K₂NaGaAs₂ (Ibam) was studied in HSE06+D3, where its volume per atom equals 25.3 A^3/atom. In experiments on it, the volume is 27.31 Å³/atom (diffraction). Zr₅Ga₂Sn₂ (Cmce) was studied in DFT-r2SCAN, where its average interband dielectric loss factor ε″ over the 800–2500 nm band equals 30. Within DFT-r2SCAN, PdAu₂ (R3̄m) is found to have a Pd 4d PDOS at EF (states/eV/Pd atom) of 0.70 and an Au 5d PDOS at EF (states/eV/Au atom) of 0.084. Within r²SCAN+D3(BJ)-ATM, KLiZnTe2 (I-4m2) is found to have a formation energy per atom of -1.01 eV per atom. Within DFT-HSE06, KCN₆O₂ (P1̄) is found to have a lattice constant a of 5.138 Å, a cell parameter along the b axis of 7.002 Å and a lattice parameter c of 8.626 Å. Within DFT-HSE06, LiFeHf2O6 (R3) (on the lattice of LiFeTi2O6) is found to have a net spin moment of 0.50 μB/atom. Within DFT-HSE06, Sn₃S₂I₂ (C2/m) is found to have a computed lowest direct bandgap of 1.50 eV, a computed band gap in the presence of spin-orbit coupling of 1.32 eV and a computed minimum vertical band gap in the presence of SOC of 1.43 eV. Cs2VW3O12 (R-3m) was studied in r²SCAN+U, where its average Bader volume per Cs atom equals 35.3 Å³, its average Bader volume per V atom equals 6.7 Å³, its average Bader volume per W atom equals 8.5 Å³ and its average Bader volume per O atom equals 13.8 Å³. Within PET-OMat-S (machine-learned potential), TiRuRhTl (F4̄3m) is found to have an incompressibility of 177 GPa. Sc₂Ru₅SnB₂ (P4/mbm) was studied in DFT-r2SCAN, where its lightness in the CIE L*a*b* color space equals 69, its CIE a* equals 1, its b* value equals -7 and its CIELAB chroma C* equals 7. Within r²SCAN+D3(BJ), MoTaSe₄ (P6̄m2) is found to have a lowest zone-center optical phonon frequency (negative if imaginary) of 21.50 cm-1. Hf2ZrPt4Sb4 (I-42m) was studied in DFT-r2SCAN, where its volume per atom equals 23.0 A^3/atom. Within DFT-HSE06, Mg₂Pd₈Sn (C2/m) is found to have a computed bandgap of 0.00 eV. Mg₄Ni₃O₈ (Cmmm) was studied in DFT-HSE06, where its maximum local moment m_max equals 1.65 μ_B, its saturation magnetisation μ_0M_s equals 0.00 T and its FM stabilisation energy against the most favourable competing order equals -89 meV per magnetic atom. Within r²SCAN+rVV10, C12H12AgN3O5 (P-1) is found to have a nearest-neighbour bond length d(C–H) of 1.08 Å, a nearest-neighbour bond length d(O–N) of 1.24 Å, a nearest-neighbour bond length d(C–N) of 1.28 Å, a nearest-neighbour bond length d(C–O) of 1.35 Å, a C–C nearest-neighbor distance of 1.38 Å and a nearest-neighbour bond length d(Ag–N) of 2.26 Å. Within DFT-r2SCAN, Sr2MgPd4P3 (P-4m2) is found to have a Sr 4d PDOS at EF (states/eV/Sr atom) of 0.38, a Pd 4d PDOS at EF (states/eV/Pd atom) of 0.40 and a P 3p PDOS at EF (states/eV/P atom) of 0.58. Within RPBE, CaCu₃Ir₄O₁₂ (Im3̄) (compare: mixture) is found to have a V0 (RPBE) of 10.92 A^3/atom, a ΔEf (RPBE) of -0.711 eV per atom and a highest RPBE on-site magnetic moment of 0.00 μ_B. ordered Na₀.₅Li₀.₅ScTe₂ (I4̄) was studied in r²SCAN+D3(BJ), where its formation energy per atom equals -1.18 eV per atom. D019 LaAl₃ was studied in r²SCAN+D3, where its formation energy per atom equals -0.47 eV per atom. In experiments on LaAl3 (P63/mmc), the formation enthalpy is -176 kJ/mol (powder, direct calorimetry). Sc₃Ni₃In (Cmcm) was studied in DFT-r2SCAN, where its ε2^inter(3 eV) equals 12 and its ε2^inter(5 eV) equals 6.9. Within DFT-r2SCAN, MnAl2Si (P42/mnm) is found to have a shear modulus of elasticity of 90 GPa and a Young's modulus (Y) of 219 GPa. Zr₂AgZn₂ (P4/mbm) was studied in DFT-r2SCAN, where its zirconium 4d occupation number per atom equals 3.4, its occupied Zr 4d band center relative to the Fermi level equals -1.47 eV, its silver 4d occupation number per atom equals 9.7, its occupied Ag 4d band center relative to the Fermi level equals -4.96 eV, its zinc 3d occupation number per atom equals 9.9 and its occupied Zn 3d band center relative to the Fermi level equals -7.22 eV. Within DFT-r2SCAN, Sr2Rh3AuSn4 (P-4m2) is found to have a formation energy per atom of -0.62 eV per atom. zincblende Si₀.₅Ge₀.₅ (+3% shear strain between [001] and [110]) was studied in GFN1-xTB (tight binding), where its strain energy equals 3.120 meV/atom and its shear stress equals 1.458 GPa. BaS₂O (Aea2) was studied in DFT-PBEsol, where its volume per atom equals 25.9 A^3/atom. Rb₂SiP₂ (Ibam) was studied in LAK, where its volume per atom equals 29.7 A^3/atom. Within r²SCAN+SOC, holes in BeCdSn2As4 (I-4) (remark: The undoped crystal's own electrons and holes change the coefficient by 10 μV/K or more up to 10¹⁸ per cm³ at 600 K and up to 10¹⁹ at 900 K, and the second set's often at heavier doping and lower temperature too. Those values, of which some even have their sign reversed, hang on the gap, and on giving electrons and holes the same relaxation time. r2SCAN usually makes a gap too narrow. HSE06 gives these bands a gap of 0.77 eV) is found to have a 900 K Seebeck coefficient when doped to 1e+18 carriers per cubic centimeter of -23 uV/K, a 900 K Seebeck coefficient when doped to 1e+19 carriers per cubic centimeter of 370 uV/K, a 900 K Seebeck coefficient when doped to 1e+20 carriers per cubic centimeter of 242 uV/K and a 900 K Seebeck coefficient when doped to 1e+21 carriers per cubic centimeter of 109 uV/K. A neutral vacant Hf site (Va_Hf) in Hf₃Si₂ (P4/mbm) (site 2a at 0 0 0, Hf-rich) was studied in DFT-r2SCAN, where its defect formation energy (no ionic relaxation) equals 3.68 eV. KCrP₂O₇ (P2₁/c) was studied in r²SCAN+U, where its net spin moment equals 0.00 μB/atom. Within r²SCAN+rVV10, a-As₀.₁₉Sb₀.₂₂Se₀.₅₉ (remark: a learned potential made the glass) is found to have a harmonic vibrational heat capacity per unit mass at 100 K of 0.211 kJ/(kg K), a harmonic vibrational heat capacity per unit mass at 150 K of 0.245 kJ/(kg K), a harmonic vibrational heat capacity per unit mass at 200 K of 0.261 kJ/(kg K), a harmonic vibrational heat capacity per unit mass at 250 K of 0.269 kJ/(kg K), a harmonic vibrational heat capacity per unit mass at 300 K of 0.273 kJ/(kg K) and a harmonic vibrational heat capacity per unit mass at 400 K of 0.278 kJ/(kg K). NaAlPH (P6₃mc) was studied in DFT-r2SCAN, where its formation energy per atom equals -0.59 eV per atom. Cs₅FeO₄ (P2₁/c) was studied in r²SCAN+U+rVV10, where its electron DOS effective mass equals 0.54 mₑ, its conduction band effective density of states Nc at 300 K equals 9.8e+18 cm^-3, its separation between the lowest conduction band and the next one of the same spin equals 0.20 eV, its m*_DOS,h equals 18 mₑ, its effective density of states for holes at T = 300 K equals 2e+21 cm^-3 and its ΔE to next VB (same spin) equals 0.00 eV.